Simulation summary

When LaAgMo$_{2}$O$_{8}$ (I$\bar{4}$) is calculated with HSE06+BSE (remark: doubtful), the binding energy of the lowest Q = 0 exciton is 0.743 eV, the lowest bright exciton energy is 3.368 eV and the refractive index at λ = 589 nm from the Bethe–Salpeter equation is 2.248.

When CaTa$_{2}$O$_{6}$ (C2/m) is calculated with G0W0+BSE, the binding energy of the lowest Q = 0 exciton is 1.047 eV, the lowest bright exciton energy is 5.490 eV and the refractive index at λ = 589 nm from the Bethe–Salpeter equation is 2.006.

When Ca$_{2}$AlNbO$_{6}$ (Fm$\bar{3}$m) is calculated with HSE06+BSE, the binding energy of the lowest Q = 0 exciton is 0.691 eV and the refractive index at λ = 589 nm from the Bethe–Salpeter equation is 2.213.

When InHCl (I4/mmm) (at 2 GPa) is calculated with G0W0+BSE, the binding energy of the lowest Q = 0 exciton is 0.472 eV, the lowest bright exciton energy is 3.850 eV and the refractive index at λ = 589 nm from the Bethe–Salpeter equation is 2.341.

When SbF$_{3}$ (Ama2) (at 0.5 GPa) is calculated with G0W0+BSE, the binding energy of the lowest Q = 0 exciton is 1.149 eV, the lowest bright exciton energy is 6.020 eV and the refractive index at λ = 589 nm from the Bethe–Salpeter equation is 1.776. When SbF3 (Ama2) at ambient pressure is measured, the refractive index is 1.587 (powder, at 589 nm, least principal value, grain immersion in white light).

We ran HSE06+BSE on HfS$_{2}$ (P6$_{3}$/mmc) and found that its binding energy of the lowest Q = 0 exciton is 0.335 eV.

When ScTaO4 (C2/c) is calculated with HSE06+BSE, the binding energy of the lowest Q = 0 exciton is 0.510 eV and the refractive index at λ = 589 nm from the Bethe–Salpeter equation is 2.319.

We ran HSE06+BSE on CsGeSbI$_{6}$ (P312) and found that its binding energy of the lowest Q = 0 exciton is 0.792 eV and its lowest bright exciton energy is 2.426 eV.

We ran G0W0+BSE on LiO (Cmce) and found that its binding energy of the lowest Q = 0 exciton is 4.019 eV, its lowest bright exciton energy is 6.396 eV and its refractive index at λ = 589 nm from the Bethe–Salpeter equation is 1.568.

We ran HSE06+BSE on NaScAs$_{2}$O$_{7}$ (C2) (under biaxial strain of +1% in the (001) plane) and found that its binding energy of the lowest Q = 0 exciton is 1.057 eV, its lowest bright exciton energy is 4.737 eV and its refractive index at λ = 589 nm from the Bethe–Salpeter equation is 1.881.

When fergusonite LaNbO$_{4}$ (C2/c) is calculated with HSE06+BSE (remark: doubtful), the binding energy of the lowest Q = 0 exciton is 0.750 eV and the refractive index at λ = 589 nm from the Bethe–Salpeter equation is 2.198. Experiment gives it a refractive index of 2.077 (fergusonite, single crystal, least principal value).

When Ba2MgS2Br2 (I4/mmm) (+2% biaxial strain in the (100) plane, other dimensions held) is calculated with HSE06+BSE, the binding energy of the lowest Q = 0 exciton is 0.518 eV and the refractive index at λ = 589 nm from the Bethe–Salpeter equation is 2.167.